* B3 beryllium telluride, at 2 GPa: LDA (remark: without LO-TO splitting) top optical phonon 507 cm⁻¹ [experiment: BeTe (F-43m): highest zone-centre phonon = 461 cm⁻¹ (film, Raman scattering)]